RPBE gives trirutile-type magnesium tantalate an ε_inf of 5.03.

r2SCAN meta-GGA gives yttrium trifluoride [P63cm] (remark: has imaginary modes) an ε_inf of 2.66, a refractive index of 1.63, a n_max − n_min of 0.010, a reflectivity below the band gap of 0.057, an electronic polarizability volume of 3.90 Å³ per formula unit and a frequency of the highest polar LO mode of 505 cm^-1. As measured, YF3 (Pnma) has an electronic permittivity of 2.397 (along b, 295 K, polarized infrared reflectance) and a refractive index of 1.46 (at 2500 nm).

HSE06 hybrid DFT gives tungsten disulphide [P-6m2] an ε_inf of 9.03, a refractive index of 3.01, a n_max − n_min of 1.457, a reflectivity below the band gap of 0.251 and an electronic polarizability volume of 10.3 Å³ per formula unit. Experimentally, WS2 (3R, R3m) has an electronic permittivity of 6.8 (along c, 77 K, derived from reflectance at 0.83 um, liquid-nitrogen temperature). Experimentally, WS2 (P63/mmc) has a refractive index of 3.75 (at 1550 nm, in the basal plane, spectroscopic ellipsometry) and a size of the birefringence of 1.31 (roughly, optically negative, for light of 1,550 nm, by spectroscopic ellipsometry, on exfoliated multilayer flakes).

HSE06 hybrid DFT predicts that BaO2 [P21/c] has an ε_inf of 3.16, a refractive index of 1.78, a n_max − n_min of 0.100, a reflectivity below the band gap of 0.078 and an electronic polarizability volume of 5.29 Å³ per formula unit. Experiment gives BaO2 (I4/mmm) a refractive index of 1.85 (at 589 nm, greatest principal value).

HSE06 hybrid DFT predicts that manganese selenite [P21/c] has an ε_inf of 3.32, a refractive index of 1.82, a n_max − n_min of 0.058, a reflectivity below the band gap of 0.085 and an electronic polarizability volume of 7.54 Å³ per formula unit.

r2SCAN0 gives Cd3BeTe4 [I-42m] an ε_inf of 6.62, a frequency of the lowest Γ-point optical mode of 45 cm^-1 and a maximum phonon frequency ω_max at Γ (with NAC) of 434 cm^-1.

r2SCAN+U shifted to the HSE06 gap gives RbCo2F6 [C2/m] an ε_inf of 6.70, a refractive index at 589 nm of 1.38, a zero-frequency electronic birefringence Δn(0) of 2.388, a birefringence value (Δn) at λ = 589 nm of 0.635 and a direct optical absorption onset E_onset at 1 μm⁻¹ of 0.56 eV.

HSE06 hybrid DFT gives YVF5 [C2/c] an ε_inf of 2.18, a refractive index of 1.48, a n_max − n_min of 0.035, a reflectivity below the band gap of 0.037 and an electronic polarizability volume of 7.11 Å³ per formula unit.